1. Ho₅Si₃B in P6₃/mcm, No. 193: r2SCAN meta-GGA CIELAB lightness L* 73, a* 0.00, b* 1, metric chroma C*ab 1
2. K₃BiPu₃Se₈ in R3̄m, No. 166: r²SCAN+rVV10 number of electrons in occupied 3p states per K atom 6.0, K 3p-band center vs. EF (occupied states) -13.91 eV, number of electrons in occupied 6s states per Bi atom 2.0, Bi 6s-band center vs. EF (occupied states) -10.21 eV, number of electrons in occupied 6p states per Bi atom 2.2, number of electrons in occupied 6d states per Pu atom 2.1
3. Cu₂MoO₄ in I4₁/a, No. 88: r²SCAN+U heat of formation -1.2 eV/atom
4. Ga₃AsTe₃ in Cm, No. 8: r²SCAN+rVV10 number of electrons in occupied 4s states per Ga atom 1.1, Ga 4s-band center vs. EF (occupied states) -7.77 eV, number of electrons in occupied 4p states per Ga atom 1.9, number of electrons in occupied 4s states per As atom 1.5, As 4s-band center vs. EF (occupied states) -11.89 eV, number of electrons in occupied 4p states per As atom 3.6
5. B₄N₃P in Pm, No. 6: r2SCAN meta-GGA lowest zone-center optical phonon frequency (negative if imaginary) 285.7 1/cm
6. K₃CuO₂ in Ibam, No. 72: r2SCAN meta-GGA average volume per atom 20 A^3/atom
7. AgNi₂CoF₈ in Cmmm, No. 65, at 300 K: r²SCAN+U third-order force as a percentage of the second-order force for classical thermal displacements 22, percentage share of four-phonon interactions in the scattering of heat-conducting phonons 11, off-diagonal contribution to lattice thermal conductivity in percent 12
8. hexagonal La₂O₃, nitrogen substituting for oxygen (N_O): HSE06 hybrid DFT (remark: N_O(+4) may not be converged) spin magnetic moment in the +4 charge state 1 μB
9. CaMn₂P₂ in I4/mmm, No. 139: TM DOS within ~0.2 eV of EF 0.630 states/eV per atom, spin polarization around the Fermi energy -45.46 %, max. atomic spin moment ms 1.275 μB; vs measured: CaMn2P2 (P-3m1): ordered moment = 4.2 μB (single crystal, for Mn, 6 K, single-crystal neutron diffraction)
10. CaYCu₂Ga₄ in Amm2, No. 38: r2SCAN meta-GGA shear modulus G 50.1 GPa, elastic modulus 125 GPa, Poisson's coefficient ν 0.24, crystal density 6.26 g/cm^3, bulk modulus 80.2 GPa, elastic anisotropy (universal index) 0.56
11. Y₃In₂Ga₃O₁₂ in Ia3̄d, No. 230: r²SCAN shifted to the HSE06 gap long-wavelength index of refraction 1.90, ion-clamped dielectric constant 3.61, real refractive index (589 nm) 1.93, Abbe coefficient 42, threshold energy for direct absorption of 1 per micrometer 4.94 eV, calculated absorption edge offset above Eg 0.38 eV
12. Nb₈Sn₂Ge in C2/m, No. 12: r2SCAN meta-GGA number of electrons in occupied 4d states per Nb atom 4.3, Nb 4d-band center vs. EF (occupied states) -1.90 eV, number of electrons in occupied 5s states per Sn atom 1.2, Sn 5s-band center vs. EF (occupied states) -8.35 eV, number of electrons in occupied 5p states per Sn atom 2.8, Sn 5p-band center vs. EF (occupied states) -3.30 eV
13. MnAu₆Sn in C2/m, No. 12: r2SCAN meta-GGA average volume per atom 18 A^3/atom
14. Fe₂CoRh in P4/mmm, No. 123: r2SCAN meta-GGA bulk modulus B0 203 GPa
15. Ti₅SnSb₂ in I4/mcm, No. 140: r2SCAN meta-GGA density of states at the Fermi level 0.88 per eV per atom
16. Ba₂Ni₂Sn₂N in C2/m, No. 12: r2SCAN meta-GGA EFG tensor eigenvalue Vzz for Ba 7.01 ×10²¹ V/m², ηQ(Ba) 0.14, magnitude of the Ba quadrupole coupling constant 40.0 MHz, highest zero-field quadrupole resonance frequency of the Ba nuclei 20.1 MHz, EFG tensor eigenvalue Vzz for Ni -2.68 ×10²¹ V/m², ηQ(Ni) 0.92